GGA-PBEsol predicts that K2NiF4-type Rb$_{2}$MgF$_{4}$ [I4/mmm] (remark: without LO-TO splitting) has a highest Γ-point phonon frequency of 412 cm^-1. HSE06 + spin-orbit coupling predicts that negative charge carriers (e⁻) in orthorhombic hafnium sulfide HfS$_{3}$ [Cmcm] has a Seebeck coefficient at 900 K and a carrier concentration of 1e+18 cm⁻³ of -626 μV/K, a Seebeck coefficient at 900 K and a carrier concentration of 1e+19 cm⁻³ of -428 μV/K, a Seebeck coefficient at 900 K and a carrier concentration of 1e+20 cm⁻³ of -233 μV/K and a Seebeck coefficient at 900 K and a carrier concentration of 1e+21 cm⁻³ of -93 μV/K. r²SCAN+rVV10 predicts that triclinic C$_{6}$H$_{13}$NO$_{2}$ [P1] has a volume of 7.6 A^3/atom. Experiment gives it a volume of 7.99 Å³/atom (140 K, diffraction). r²SCAN+rVV10 predicts that BiSbS3 [Pnma] has an electron m* (∥ a) of 0.27 m₀, an electron effective mass along [010] of 0.38 m₀ and an electron effective mass along the c axis of 0.42 m₀. r²SCAN+D3(BJ)-ATM gives tetragonal sodium tantalum selenide Na$_{3}$TaSe$_{4}$ [I-42m] a low-frequency dielectric constant of 5.9. HSE06+D3 gives triclinic Co$_{3}$Si$_{4}$O$_{10}$F$_{2}$ [P-1] (remark: near a switch in D3) a bulk modulus calculated with the HSE06 hybrid functional of 85 GPa, a shear modulus (HSE06) of 30 GPa and a Young's modulus calculated with HSE06 of 80 GPa. MACE-MPA-0 (machine-learned potential) gives rhombohedral Sc$_{2}$SbAsO$_{6}$ [R3m] a c$_{44}$ of 22.80 GPa, a Hill-averaged Poisson ratio of 0.320, an isotropic aggregate V$_{P}$ of 5.571 km s⁻¹, an aggregate shear-wave velocity V$_{S}$ of 2.864 km s⁻¹ and an elastic Debye temperature θ$_{D}$ of 384.6 K. r²SCAN+rVV10 gives tetragonal La$_{3}$Se$_{2}$S [I4/mmm] a bulk modulus K of 79 GPa. r²SCAN+rVV10 gives monoclinic rubidium gallium arsenide Rb$_{6}$GaAs$_{3}$ [P2$_{1}$/m] a Ga–As nearest-neighbor distance of 2.40 Å, a NN Rb–Rb separation of 3.39 Å and a Rb–As nearest-neighbor distance of 3.44 Å. r2SCAN meta-GGA predicts that orthorhombic lithium iridium boride LiIrB [Fddd] has a calculated E$_{gap}$ of 0.00 eV. HSE06 hybrid DFT gives rhombohedral Ba-Ca-Pb compound BaCa$_{3}$Pb$_{8}$ [R32] an electronic density of states near the Fermi level (within about 0.4 eV) of 0.381 states/eV per atom. r2SCAN meta-GGA gives monoclinic sodium strontium osmium oxide Na$_{2}$SrOsO$_{6}$ [P2$_{1}$/c] a V$_{zz}$(Na) of -0.88 ×10²¹ V/m², an electric field gradient asymmetry η at the sodium nucleus of 0.59, an absolute value of eQV_zz/h at the sodium nucleus of 2.21 MHz, a highest pure quadrupole resonance frequency of sodium of 1.17 MHz, a V$_{zz}$(Sr) of -6.57 ×10²¹ V/m² and an electric field gradient asymmetry η at the strontium nucleus of 0.67. r2SCAN meta-GGA predicts that Ge11Si18As3 [P1] has a formation energy from the elements of 0.06 eV atom⁻¹. r²SCAN+rVV10 with HSE06 band edges gives P63/mmc Ho(10-10) on I41/a BaWO4(001) (remark: this method failed a lab check: a barrier's change between two metals on one substrate; 4f levels left out) an E$_{c}$ − E$_{F}$ at the interface of 1.03 eV and an E$_{F}$ − E$_{v}$ at the interface of 5.19 eV. r2SCAN meta-GGA predicts that Li/CdZnTe$_{2}$(001) has an interfacial energy of -3.60 J m-2. HSE06+D3 predicts that orthorhombic Sc$_{2}$TeSe$_{2}$ [Immm] has a calculated E$_{gap}$ of 1.08 eV.